First-principles data

Calculations on cubic vanadium bismuth oxide VBiO<sub>3</sub> (Pm-3m) with SCAN+rVV10 (remark: not the ground state) yield an atomic volume of 11.7 Å³ per atom. With N12, we obtain for monoclinic magnesium sulfide Mg<sub>6</sub>S<sub>5</sub> (C2/m) an atomic volume of 17.7 Å³ per atom. With PBEsol, we obtain for rhombohedral barium nickel chloride BaNiCl<sub>6</sub> (R-3m) (external pressure of 1 GPa) an atomic volume of 22.5 Å³ per atom. With r2SCAN, we obtain for hexagonal titanium niobium boride TiNbB<sub>4</sub> (P6/mmm) an atomic volume of 8.9 Å³ per atom. Calculations on orthorhombic CdGa<sub>3</sub> intermetallic (Cmmm) (uniaxial [010] strain of +1%) with SevenNet-0 (machine-learned potential) yield an atomic volume of 20.3 Å³ per atom. Calculations on Nb<sub>2</sub>CSb MAX phase with r2SCAN yield an atomic volume of 16.0 Å³ per atom. With rMS-RPBEl, we obtain for Y2Pt3Pd3 (Pmmm) (+2% biaxial strain in the (001) plane) an atomic volume of 17.4 Å³ per atom. In experiments on unstrained GaN (P63mc), the volume is 11.52 Å³/atom (diffraction). With PET-OMat-S (machine-learned potential), we obtain for wurtzite GaN (P6<sub>3</sub>mc) (-1% isotropic strain within the (10-10) plane) an atomic volume of 11.6 Å³ per atom.